DFT results

rhombohedral LaAlO3 [R-3c]; r2SCAN, harmonic; minimum optical phonon frequency at q = 0 (r2SCAN, imaginary given as negative): 33 cm^-1; ω_max(Γ) (r2SCAN, no LO-TO splitting): 767 cm^-1; lowest r2SCAN phonon frequency at zone-boundary points q = G/2 (negative if imaginary): 88 cm^-1; r2SCAN most negative phonon frequency (0 if no imaginary modes): 0 cm^-1; maximum phonon frequency (r2SCAN): 767 cm^-1; centre of gravity of the r²SCAN vibrational density of states: 374 cm^-1
PbF2 [P-62m]; r2SCAN, harmonic; minimum optical phonon frequency at q = 0 (r2SCAN, imaginary given as negative): -62 cm^-1; ω_max(Γ) (r2SCAN, no LO-TO splitting): 366 cm^-1; lowest r2SCAN phonon frequency at zone-boundary points q = G/2 (negative if imaginary): -115 cm^-1; r2SCAN most negative phonon frequency (0 if no imaginary modes): -115 cm^-1; maximum phonon frequency (r2SCAN): 367 cm^-1 [expt.: PbF2 (Fm-3m): highest zone-centre phonon 257 cm⁻¹ (300 K, Raman scattering)]
Hf2Si [I4/mcm], element: Hf; r2SCAN, harmonic; minimum optical phonon frequency at q = 0 (r2SCAN, imaginary given as negative): 111 cm^-1; ω_max(Γ) (r2SCAN, no LO-TO splitting): 349 cm^-1; lowest r2SCAN phonon frequency at zone-boundary points q = G/2 (negative if imaginary): 83 cm^-1; r2SCAN most negative phonon frequency (0 if no imaginary modes): 0 cm^-1; maximum phonon frequency (r2SCAN): 350 cm^-1; centre of gravity of the r²SCAN vibrational density of states: 192 cm^-1
Mg2Ge3O8 [C2/m]; r2SCAN, harmonic; minimum optical phonon frequency at q = 0 (r2SCAN, imaginary given as negative): 176 cm^-1; ω_max(Γ) (r2SCAN, no LO-TO splitting): 770 cm^-1; lowest r2SCAN phonon frequency at zone-boundary points q = G/2 (negative if imaginary): 35 cm^-1; r2SCAN most negative phonon frequency (0 if no imaginary modes): 0 cm^-1; maximum phonon frequency (r2SCAN): 794 cm^-1; centre of gravity of the r²SCAN vibrational density of states: 427 cm^-1
Ir2Ga [Pm]; r2SCAN, harmonic; minimum optical phonon frequency at q = 0 (r2SCAN, imaginary given as negative): 28 cm^-1; ω_max(Γ) (r2SCAN, no LO-TO splitting): 270 cm^-1; lowest r2SCAN phonon frequency at zone-boundary points q = G/2 (negative if imaginary): 17 cm^-1; r2SCAN most negative phonon frequency (0 if no imaginary modes): 0 cm^-1; maximum phonon frequency (r2SCAN): 271 cm^-1; centre of gravity of the r²SCAN vibrational density of states: 147 cm^-1
Ti2AlC MAX phase, element: Al; r2SCAN, harmonic; minimum optical phonon frequency at q = 0 (r2SCAN, imaginary given as negative): 99 cm^-1; ω_max(Γ) (r2SCAN, no LO-TO splitting): 651 cm^-1; lowest r2SCAN phonon frequency at zone-boundary points q = G/2 (negative if imaginary): 63 cm^-1; r2SCAN most negative phonon frequency (0 if no imaginary modes): 0 cm^-1; maximum phonon frequency (r2SCAN): 687 cm^-1; centre of gravity of the r²SCAN vibrational density of states: 353 cm^-1
MnCo3Ge2 [P-3m1]; r2SCAN, harmonic; minimum optical phonon frequency at q = 0 (r2SCAN, imaginary given as negative): 154 cm^-1; ω_max(Γ) (r2SCAN, no LO-TO splitting): 286 cm^-1; lowest r2SCAN phonon frequency at zone-boundary points q = G/2 (negative if imaginary): 87 cm^-1; r2SCAN most negative phonon frequency (0 if no imaginary modes): 0 cm^-1; maximum phonon frequency (r2SCAN): 309 cm^-1; centre of gravity of the r²SCAN vibrational density of states: 202 cm^-1
K4ThO4 [P-1]; r2SCAN, harmonic; minimum optical phonon frequency at q = 0 (r2SCAN, imaginary given as negative): 43 cm^-1; ω_max(Γ) (r2SCAN, no LO-TO splitting): 624 cm^-1; lowest r2SCAN phonon frequency at zone-boundary points q = G/2 (negative if imaginary): 13 cm^-1; r2SCAN most negative phonon frequency (0 if no imaginary modes): 0 cm^-1; maximum phonon frequency (r2SCAN): 627 cm^-1; centre of gravity of the r²SCAN vibrational density of states: 198 cm^-1